Calculated properties

PET-MAD, anharmonic (SCPH), at 300 K, on a structure that the potential relaxed and DFT didn't gives antiperovskite Ca3SnO in Pm-3m (temperature: 300) a mean atomic volume at room temperature by SCPH with a machine-learned force field (MLFF) of 22.75 Å3/atom and a MLP-based SCPH phonon entropy S_ph at room temperature of 153.5 J/(mol K). In experiments on Ca3SnO (Pm-3m), the volume is 22.59 Å³/atom (diffraction).